Within HSE06, Sr2Al(CO3)F5 (space group P21/c) is found to have an optical dielectric constant of 2.25, a real part of the refractive index of 1.50, a birefringence of 0.081, a reflectance in the transparent region below the gap of 0.040 and an electronic dipole polarizability of 10.8 Å³ per formula unit. Experimentally, it has a refractive index of 1.527 (stenonite, monoclinic, at 589 nm, single value). tetragonal V2MoPd9 (space group P4/mmm, tetragonal) was studied in r2SCAN, where its atomic volume equals 15 Å3/atom. Within a model fitted to full electron-phonon transport (PBEsol, on bands fitted to HSE06's), wurtzite-derived BeSiN2 is found to have a highest direction-averaged hole power factor (PF), modeled by a fit to full matrix elements of 41 μW/(cm K²). Within r2SCAN, orthorhombic Y3AlO6 (space group Cmc21, orthorhombic) (evaluated at temperature T = 300 K) is found to have a lattice thermal conductivity of 5.3 W/m·K, an isotopically pure lattice thermal conductivity of 5.3 W/m·K, a lattice thermal conductivity at a crystallite size of 100 nm of 3.6 W/m·K, a lattice component of thermal diffusivity of 2.2 mm²/s, a CV/V of 2.42 MJ/(m³ K) and an anharmonic phonon line width in % of frequency (heat-capacity-weighted average) of 1.8. rhombohedral MgBi2 (space group R-3m, rhombohedral) was studied in r²SCAN+rVV10, where its atomic volume equals 31 Å3/atom. Within r2SCAN, trigonal Ti6O (space group P-31m, trigonal) is found to have an absorption cross section per unit volume of a small sphere in water from 400 to 700 nm of 13 μm²/μm³ and an absorption cross section per unit volume of a small sphere in water from 700 to 1350 nm of 3.9 μm²/μm³. Within r²SCAN with HSE06 band edges, F on O's site in Sr2Zn2O2SeS (space group P3m1) (site 1c at 2/3 1/3 0.94, in the growth that favours it most) (remark: further charges may be stable) is found to have a midgap formation energy of 0.34 eV. Within r²SCAN with HSE06's shift, Si55H45 glass (at.%, density 2.145 g/cm³) (remark: a learned potential made the glass; this method failed a lab check: refractive index) is found to have a n at 633 nm of 3.453. hexagonal BaPd3Sn2 (space group P6mm, hexagonal) was studied in r2SCAN, where its Im ε_inter at ħω = 0.5 eV equals 39, its Im ε_inter at ħω = 0.75 eV equals 56, its Im ε_inter at ħω = 1 eV equals 28, its Im ε_inter at ħω = 1.25 eV equals 21, its Im ε_inter at ħω = 1.5 eV equals 14 and its Im ε_inter at ħω = 2 eV equals 13. BaSi2 (space group P4332) (+1% biaxial strain in the (111) plane) was studied in MACE-MPA-0 (machine-learned potential), where its atomic volume equals 26 Å3/atom. As measured, unstrained BaSi2 (P-3m1) has a volume of 25.20 Å³/atom (diffraction). monoclinic La2Mn2C2N (space group C2/m, monoclinic) was studied in r²SCAN+SOC, where its C orbital moment for magnetization along [0.46 0 1] equals -0.002 μ_B. Within optB86b-vdW, monoclinic Ni3PtSi4 (space group Pm, monoclinic) (remark: doubtful: it includes the strain energy of another functional's geometry) is found to have an E_f of -0.5 eV atom⁻¹. Within r2SCAN, orthorhombic BaMg2O3 (space group Immm, orthorhombic) is found to have an atomic volume of 13 Å3/atom. Within r²SCAN with HSE06 band edges, a Cu interstitial in sulvanite-type Cu3VSe4 is found to have a ZPL energy for hole capture by the 0 charge state of 1.09 eV, an E_rel (h⁺ capture at q = 0) of 0.03 eV, a luminescence peak if a centre of charge 0 captures a hole radiatively of 1.06 eV and a 300 K emission peak width (FWHM) for capture of a VBM hole by the 0 charge state of 0.10 eV. triclinic CsGaH3 (space group P-1, triclinic) was studied in r2SCAN, where its effective hole mass along a direction tilted 18° from the normal to the a–b plane equals 1.1 m₀, its effective mass of holes at 9° to the b-axis equals 5.4 m₀ and its hole effective mass at 10° from the normal to the bc plane equals 9.4 m₀. tetragonal CaYSeS (space group P4mm, tetragonal) was studied in HISS, where its atomic volume equals 23 Å3/atom. Within r²SCAN with HSE06 band edges, a H interstitial defect in chalcopyrite BeSnP2 is found to have a transition level (+/−) above Ev of 1.16 eV and a transition level (+/−) below Ec of 0.49 eV. Within r²SCAN+rVV10, Bi(0001) on VSi-ended V3Si(001) (A15 structure) is found to have a W_sep of 1.87 J/m², a work of adhesion (lesser of the work of separation and twice the metal surface energy) of 0.62 J/m², a Young contact angle θY of 0 deg and an interface spacing of 2.02 Å. LaPtGa2 (space group Cmmm) was studied in PBEsol, where its density of states within about 0.2 eV of the Fermi energy equals 0.562 states/eV per atom. Within r2SCAN, orthorhombic BaLaSn2 (space group Cmcm, orthorhombic) is found to have a magnetization M of 0.0 μB/atom. Cd vacancy in stannite Cu2CdGeSe4 (space group I-42m) (in the growth that favours it most) was studied in r²SCAN with HSE06 band edges (remark: further charges may be stable), where its midgap formation energy equals 1.12 eV. Within r²SCAN+rVV10, tetragonal KInTe2 (space group I4/mcm, tetragonal) is found to have a closest In–Te contact distance of 2.83 Å and a closest K–Te contact distance of 3.66 Å. Within r2SCAN, trigonal Ba2NiSn6 (space group P-3m1, trigonal) is found to have a modulus of elasticity in shear of 18.8 GPa, a Young's modulus E of 47.3 GPa, a Poisson's ratio of 0.26, a density ρ of 6.60 g cm⁻³, a hydrostatic bulk modulus of 30.4 GPa and an elastic anisotropy (universal index) of 0.47. Within r2SCAN, a neutral H interstitial defect in monoclinic Fe13Ga9 (space group C2/m, monoclinic) (supercell size: 44 atoms, chemical potential limit: Fe-rich) is found to have an energy of formation of 0.6 eV.